Calculated properties

Calculations on PbHf3O8 in P2, no. 3 with r²SCAN yield a bulk modulus of 169 GPa.
Calculations on PaBN in Cmcm with r²SCAN yield a bulk modulus of 238 GPa.
With HSE, we obtain for Ca4Au3Sb in I4/mmm a bulk modulus of 48 GPa.
Calculations on NbNiAl in Imma, no. 74 with r²SCAN yield a bulk modulus of 188 GPa.
With r²SCAN, we obtain for Ba3AuSn33 in R3m, no. 160 a bulk modulus of 35 GPa.
With r²SCAN, we obtain for CuBeSe2 in P-4m2 a bulk modulus of 76 GPa.
Calculations on Sc3In3ZrSe8 in R-3m with r2SCAN+rVV10 yield a bulk modulus of 40 GPa.
Calculations on La2Cl5 in P21/m with r2SCAN+rVV10 yield a bulk modulus of 34 GPa.
With r²SCAN, we obtain for MgBeC in P4/nmm, no. 129 a bulk modulus of 145 GPa.
With r2SCAN+rVV10, we obtain for Tl3NdS3 in P2_1/m, no. 11 a bulk modulus of 22 GPa.
Calculations on Fe13Ge2 in C2/m, no. 12 with r²SCAN yield a bulk modulus of 164 GPa.
Calculations on ordered ZnGa1.75Al0.25 in P-3m1, no. 164 with r²SCAN yield a bulk modulus of 68 GPa.
Calculations on YCu4Si3 in P4/mmm, no. 123 with r²SCAN yield a bulk modulus of 127 GPa.
With r²SCAN, we obtain for Zr2MoIr in Fm-3m, no. 225 a bulk modulus of 187 GPa.
With MACE-MPA-0 (machine-learned potential), we obtain for CrPd2Cu6 in C2/m, no. 12 a bulk modulus of 136 GPa.
With r²SCAN, we obtain for Co3InSn2 in P6/mmm, no. 191 a bulk modulus of 110 GPa.
With r²SCAN, we obtain for K2ZnGe2O6 in C222_1, no. 20 a bulk modulus of 49 GPa.
Measurements on NbCr2 (Fd-3m) find a bulk modulus of 229.4 GPa (experiment quoted from Chu et al. 1995). With r²SCAN, we obtain for C15 NbCr2 in Fd-3m a bulk modulus of 243 GPa.
Calculations on C8H10N4NiO6S2 in P-1, no. 2 with r2SCAN+rVV10 yield a bulk modulus of 34 GPa.
Calculations on SrLa2TiO6 in R-3, no. 148 with r²SCAN yield a bulk modulus of 110 GPa.
Measurements on Ru (P63/mmc) find a bulk modulus of 320.8 GPa (300 K). Calculations on ruthenium with B3LYP yield a bulk modulus of 320 GPa.
Calculations on Rh2FeSi in I4/mmm with r²SCAN yield a bulk modulus of 239 GPa.
Calculations on CuIn2 in Fm-3m, no. 225 with r²SCAN yield a bulk modulus of 70 GPa.
Calculations on PaGe3 in Pm-3m, no. 221 with r²SCAN yield a bulk modulus of 112 GPa.